Computed values

Nb₆Ni₇ (space group R3̄m), (101̄1) slab, 4.1-Å-thick slab | r2SCAN | DOS near EF (about ±0.2 eV): 1.209 states/eV per atom
Be(0001)–YF₃(111) interface | r²SCAN+rVV10 with HSE06 band edges | barrier height ΦBn: 3.85 eV
TiNb₃Al₁₂ (space group Im3̄m) | SCAN (remark: doubtful: it includes the strain energy of another functional's geometry) | E_f: -0.34 eV per atom
Ga₃Al₅Sb₈ (space group R3m) | PET-OMAD-S (machine-learned potential) | bulk modulus B: 48 GPa
ScCo₂Al (space group P4/mmm) | r2SCAN | unscreened free-electron (Drude) plasma energy: 3.46 eV | lowest of the three principal unscreened plasma energies: 3.23 eV | energy of the lowest-lying plasmon: 15.32 eV | total solar absorptance of an opaque surface: 50 % | visible light transmittance of a 10 nm film: 21 % | hyperbolic spectral bandwidth Δ(ħω): 0.00 eV
Fe(110)–BiOCl(001) interface | r²SCAN+rVV10 (remark: this method failed a lab check: a work of adhesion's change between two substrates) | work of separation W_sep: 0.660 J m-2 | adhesion energy Wad (capped at twice the metal's surface energy): 0.656 J m-2 | θc: 140 °
crystalline AlRu/amorphous HfO₂ gate stack, with 2 interfacial O atoms per nm² | r²SCAN with HSE06 band edges (remark: a learned potential made the glass; doubtful) | barrier height ΦBp: 3.701 eV
Ca2SiO4 (space group C2/c) | r2SCAN | Si 3p orbital occupancy per atom: 0.9 | Si 3p-band center vs. VBM (occupied states): -3.31 eV | O 2p orbital occupancy per atom: 5.3 | O 2p-band center vs. VBM (occupied states): -1.75 eV
Sr2PdZn7 (space group P-4m2) | r2SCAN | absorption cross section per particle volume (C_abs/V) for a small sphere immersed in water, 400 to 700 nm: 25 μm²/μm³ | absorption cross section per particle volume (C_abs/V) for a small sphere immersed in water, 700 to 1350 nm: 3.2 μm²/μm³
ScTi₂B₄C (space group R3̄m) | r2SCAN | E_f: -1.00 eV per atom
CO2 (space group C2/c) | r²SCAN+D3(BJ) (remark: doubtful) | V/N: 15.2 Å³/atom; vs lab value: CO2 (Pa-3): volume 14.82 Å³/atom (150 K, diffraction)
LaMg₂NbN₄ (space group Pmn2₁), Mg vacancy (V(Mg)), optimal growth conditions for forming the defect | r²SCAN with HSE06 band edges | defect formation energy of the +3 charge state for EF at the valence band edge: 2.12 eV | defect formation energy of the 0 charge state for EF at the valence band edge: 5.06 eV | defect formation energy of the -2 charge state for EF at the valence band edge: 6.83 eV
Ti₂Pt₃Al (space group Cmmm) | r2SCAN | C44: 90.2 GPa | C55: 96.5 GPa | C66: 76.4 GPa
Ba₃CdTa₂O₉ (space group P3̄m1), In substituting for Cd (In(Cd)), optimal growth conditions for forming the defect | r²SCAN with HSE06 band edges | formation energy with the Fermi level at midgap: -0.80 eV
AgCuCdSiS4 (space group I-4), (001) surface, ending in Cu (out of AgCu) over 2 S, from the bulk band edges | r2SCAN | surface EA: 3.96 eV
InAlSb2 (space group R3m), Sb on Al's site | r²SCAN+rVV10 with HSE06 band edges | FWHM at room temperature of the luminescence from electron capture by a centre of charge +1: 0.20 eV
AlN(101̄0)/PtGe interface | r²SCAN with HSE06 band edges (remark: this method failed its lab check) | barrier height ΦBn: 3.02 eV | barrier height ΦBp: 2.59 eV
La₂NiPd (space group Amm2) | r2SCAN | Pd 4d orbital occupancy per atom: 9.2 | band center ε_4d − EF of occupied Pd states: -3.60 eV
cubic perovskite SrVO₃ | Meep, on r²SCAN | extinction ratio of the wire-grid polariser at a wavelength of 365 nm: 11.7 dB | TM transmittance of the wire-grid polarizer at 365 nm: 73 %
C₂H₃CuN₄ (space group P2₁/c) | r²SCAN+rVV10 | hole eff. mass (b direction): 2.4 m₀ | m*h,∥c: 2.8 m₀
Zr₅BiP₂ (space group I4/mcm) | r2SCAN | absorption cross section per particle volume (C_abs/V) for a small sphere immersed in water, 400 to 700 nm: 17 μm²/μm³ | absorption cross section per particle volume (C_abs/V) for a small sphere immersed in water, 700 to 1350 nm: 5.0 μm²/μm³
Cu₂CdGeSe₃Te (space group Cm), uniaxial strain ∥ [010]: +0.5% | HSE06 | V/N: 24.8 Å³/atom
GaAl₂N₃ (space group P6₃mc), temperature: 300 | r2SCAN | κL along the highest-κ direction at room temperature (r2SCAN, BTE): 192.77 W/m-K | direction-averaged phonon thermal conductivity of the isotopically pure crystal at room temperature from the Boltzmann transport equation with r2SCAN: 168.31 W/m-K | four-phonon contribution to the total scattering rate of heat-carrying phonons at room temperature (BTE, r2SCAN): 2.3 % | phonon mean free path at 50% cumulative lattice thermal conductivity at room temperature (BTE, r2SCAN): 362.3 nm | κL along a at room temperature (BTE, r2SCAN): 192.77 W/m-K | r2SCAN lattice thermal conductivity κL in the b direction at room temperature from the phonon Boltzmann equation: 192.77 W/m-K
Sc₃Zr₃MnAs₂ (space group P6̄2m) | r2SCAN | V/N: 19.8 Å³/atom
Ti₅AuGa₂ (space group I4/mcm) | r2SCAN | ωp: 1.68 eV | rms electron group velocity at EF: 1.68 ×10⁵ m/s | resistivity–mean free path product (ρλ): 31.3 ×10⁻¹⁶ Ω m² | ωp,min: 1.48 eV | largest intraband plasma frequency: 1.76 eV | ρ0λ along the best axis: 28.5 ×10⁻¹⁶ Ω m²
GeO₂/Ge(001) heterojunction with B replacing an interfacial Ge atom, 0.78 × 10¹⁴ atoms per square centimeter | r2SCAN (remark: includes band bending; an idealized interface; this method failed its lab check) | upward shift of the GeO₂ band edges relative to germanium caused by the dopant: 0.22 eV
Zr₆InZn (space group Pm3̄) | PBEsol | DOS near EF (about ±0.2 eV): 0.648 states/eV per atom | GH: 59.91 GPa | E_VRH: 151.4 GPa | elastic stiffness c11: 215.5 GPa | elastic stiffness c12: 52.29 GPa | elastic stiffness c44: 48.63 GPa
LaGdO₂I₂ (space group P4mm) | r²SCAN+rVV10 | magnitude of the spin contribution to the gadolinium magnetic moment in the presence of SOC: 6.84 Bohr magnetons
TaSn (space group I4/mmm) | r2SCAN | V/N: 22.4 Å³/atom
AgAl3 (space group P4/nmm), (100) surface, 10.1 Å film | HSE06 (remark: doubtful: it includes the strain energy of another functional's geometry) | γ_surf: 1.00 J m-2
Ba2RhAg (space group P63/mmc), (0001) surface | r2SCAN | non-dissociative N₂ adsorption energy with the r2SCAN functional: -0.42 eV
Sr₂YCu₃O₇ (space group Pmmm) | r2SCAN | relative change in magnetic moment per unit volumetric strain, (dM/M)/(dV/V): 1.01 | B: 137 GPa